Comparing methods with experiment: volume

FeVO4·H2O (P-1). Calculations give 10.62 Å³/atom with r²SCAN+U and 11.02 Å³/atom with PBE. Experiment gives 10.54 Å³/atom (diffraction).

Ti4P3 (I-43d). Calculations give 14.54 Å³/atom with r2SCAN and 14.62 Å³/atom with PBE. Measurements give 14.65 Å³/atom (diffraction).

UGeO4 (I41/a). Calculations give 12.12 Å³/atom with PET-OMat-S+D3(BJ) (machine-learned potential), 12.11 Å³/atom with r2SCAN, 12.24 Å³/atom with MACE-MPA-0 (machine-learned potential), 12.24 Å³/atom with r²SCAN+U and 11.84 Å³/atom with PBEsol. Measurements give 12.09 Å³/atom (diffraction).

CsTb2Ag3Te5 (Cmcm). Calculations give 30.9 Å³/atom with r²SCAN+rVV10. Measurements give 31.14 Å³/atom (293 K, diffraction).

C16H16O6 (P-1). Calculations give 8.75 Å³/atom with r²SCAN+rVV10. Measurements give 9.55 Å³/atom (120 K, diffraction) and 9.77 Å³/atom (296 K, diffraction).

Li5FeO4 (Pbca). Calculations give 9.54 Å³/atom with r²SCAN+U. In the lab it is 9.72 Å³/atom (diffraction).

C2H18MgN2O12S2 (P-1). Calculations give 8.22 Å³/atom with r²SCAN+rVV10. Measurements give 8.56 Å³/atom (293 K, diffraction).

cotunnite-type PbBr2 (Pnma). Calculations give 33.09 Å³/atom with HSE06, 33.07 Å³/atom with PBE0, 31.54 Å³/atom with r²SCANh, 29.86 Å³/atom with OFR2, 29.8 Å³/atom with PBEsol, 30.2 Å³/atom with r²SCAN+rVV10, 31.53 Å³/atom with r2SCAN and 30.37 Å³/atom with optB86b-vdW. Experiment gives 30.32 Å³/atom (diffraction).

Pb2(VO)3(SeO3)5 (Pnma). Calculations give 15.11 Å³/atom with PBE0, 15.74 Å³/atom with PBE, 14.61 Å³/atom with r²SCAN0, 14.43 Å³/atom with r²SCAN+D3, 14.76 Å³/atom with r2SCAN, 14.44 Å³/atom with PBEsol, 13.52 Å³/atom with LDA and 15.14 Å³/atom with HSE06. In the lab it is 14.74 Å³/atom (293 K, diffraction).

Na2CrF4 (P21/c). Calculations give 13.04 Å³/atom with HSE06, 12.64 Å³/atom with r²SCAN+U, 12.4 Å³/atom with r²SCAN+U+rVV10, 12.86 Å³/atom with PBEsol, 12.64 Å³/atom with r2SCAN, 13.8 Å³/atom with MACE-MPA-0 (machine-learned potential), 13.57 Å³/atom with PBE and 12.39 Å³/atom with r²SCAN+rVV10. In the lab it is 12.92 Å³/atom (diffraction).

C6H3Cl3O (P21/c). Calculations give 13.24 Å³/atom with r²SCAN+rVV10. Experiment gives 13.96 Å³/atom (297 K, diffraction).

Na2CO3 (C2/m). Calculations give 11.4 Å³/atom with PET-OMat-S+D3(BJ) (machine-learned potential), 11.23 Å³/atom with r2SCAN, 10.59 Å³/atom with LDA, 11.55 Å³/atom with PBE+D3, 11.44 Å³/atom with PBEsol, 11.54 Å³/atom with PBE0, 10.91 Å³/atom with HSE06+D3 and 10.96 Å³/atom with PET-MAD-S 1.6+D3(BJ) (machine-learned potential). Experiment gives 11.56 Å³/atom (295 K, diffraction) and 11.39 Å³/atom (110 K, diffraction).